With r2SCAN meta-GGA, we obtain for vaterite calcium carbonate (Ama2 model) a formation energy of -2.4 eV per atom. Measurements on CaCO3 (calcite, R-3c) find a formation enthalpy of -1206.9 kJ/mol.
With r2SCAN meta-GGA, we obtain for orthorhombic AlAsB₃P₃ (Amm2) a formation energy of -0.2 eV per atom.
Calculations on monoclinic ordered Sc₀.₂₅Al₀.₇₅N (Cm) with r2SCAN meta-GGA yield a formation energy of -1.6 eV per atom.
Calculations on triclinic C₁₇H₁₄Cl₂O₃ (P1̄) with r2SCAN+rVV10 yield a formation energy of -0.2 eV per atom.
Calculations on triclinic C₁₈H₁₁BrN₃O₄Re (P1̄) with r2SCAN+rVV10 yield a formation energy of -0.2 eV per atom.
Calculations on CoTcCl6 (C2/m) with r2SCAN+U+rVV10 yield a formation energy of -1.0 eV per atom.
Calculations on GeS2 (I4/mcm) with r2SCAN+SOC yield a formation energy of 0.0 eV per atom. Measurements on GeS2 (P21/c) find a formation enthalpy of -125 kJ/mol, or -0.431 eV per atom (at 298 K, by fluorine bomb calorimetry).
With r2SCAN+rVV10, we obtain for orthorhombic Ba₂Bi₂Cd (Ibam) a formation energy of -0.9 eV per atom.
With r2SCAN meta-GGA, we obtain for tetragonal As₂BaOZr₂ (P4/mmm) a formation energy of -1.9 eV per atom.
With r2SCAN meta-GGA, we obtain for Co3Ir5 (C2/c) a formation energy of 0.0 eV per atom.
With r2SCAN meta-GGA, we obtain for monoclinic PdSSe₂Y₄ (P2/m) a formation energy of -1.8 eV per atom.
Calculations on antimonselite (antimony selenide) with DFT (PBE) yield a formation energy of -0.3 eV per atom. When it is measured, the formation enthalpy is -128.7 kJ/mol (298.15 K, weighted average of two determinations, calorimetry).
With DFT (PBEsol), we obtain for rhombohedral BaLa₂Ni (R3m) a formation energy of -0.1 eV per atom.
Calculations on tetragonal ordered Hf₀.₅Ti₀.₅In₀.₅Ga₀.₅ (P4mm) with DFT (PBEsol) yield a formation energy of -0.4 eV per atom.
With RPA@r2SCAN, we obtain for half-Heusler RhSbTi (F4̄3m) a formation energy of -0.9 eV per atom.
Calculations on tetragonal B₂MnTa₂ (P4/mbm) with r2SCAN meta-GGA yield a formation energy of -0.7 eV per atom.
With r2SCAN meta-GGA, we obtain for trigonal Pt₂RhRu₃ (P3m1) a formation energy of 0.0 eV per atom.
With DFT (PBEsol), we obtain for corundum-type vanadium sesquioxide (R3̄c) a formation energy of -2.4 eV per atom. As measured, V2O3 (R-3c) has a formation enthalpy of -1219 kJ/mol, or -2.526 eV/atom (298 K, Kubaschewski thermochemical tables).
With TM, we obtain for SrPd2GaAl (I-4m2) a formation energy of -0.6 eV per atom.
With r2SCAN+rVV10, we obtain for Mg4As2O (I4/mmm) a formation energy of -1.4 eV per atom.
Calculations on cubic Cu₃V (Pm3̄m) with MACE-MPA-0 (machine-learned potential) yield a formation energy of 0.2 eV per atom.
Calculations on KBaMn4Cu2As5 (I4mm) with r2SCAN meta-GGA yield a formation energy of -0.6 eV per atom.
Calculations on cubic CaGa₂Y (Fm3̄m) with r2SCAN meta-GGA yield a formation energy of -0.5 eV per atom.
Calculations on tetragonal CaGe₂PdRh (I4̄m2) with r2SCAN meta-GGA yield a formation energy of -0.8 eV per atom.
Calculations on Sr6PtSb2 (P-62m) with r2SCAN+rVV10 yield a formation energy of -0.9 eV per atom.
With r2SCAN meta-GGA, we obtain for rhombohedral ordered Na₀.₅Li₀.₅PdF₃ (R3) a formation energy of -2.1 eV per atom.
Calculations on rhombohedral SSe₅Sn₇Te (R3m) with r2SCAN meta-GGA yield a formation energy of -0.4 eV per atom.
With r2SCAN meta-GGA, we obtain for tetragonal AgAlHfSe₄ (I4̄) a formation energy of -0.9 eV per atom.
Calculations on trigonal BaSi2 (P-3m1) with r2SCAN+rVV10 yield a formation energy of -0.5 eV per atom. Experimentally, BaSi2 (Pnma) has a formation enthalpy of -36.6 kcal/mol, or -0.529 eV/atom (298 K).
With r2SCAN meta-GGA, we obtain for tetragonal MgOs₂Ta (P4/mmm) a formation energy of -0.2 eV per atom.
Calculations on Au4Si (I-42m) (no spin) with r2SCAN meta-GGA yield a formation energy of 0.0 eV per atom.
With BEEF-vdW, we obtain for V5NiGe4 (Pm) (remark: doubtful: it includes the strain energy of another functional's geometry) a formation energy of -0.1 eV per atom.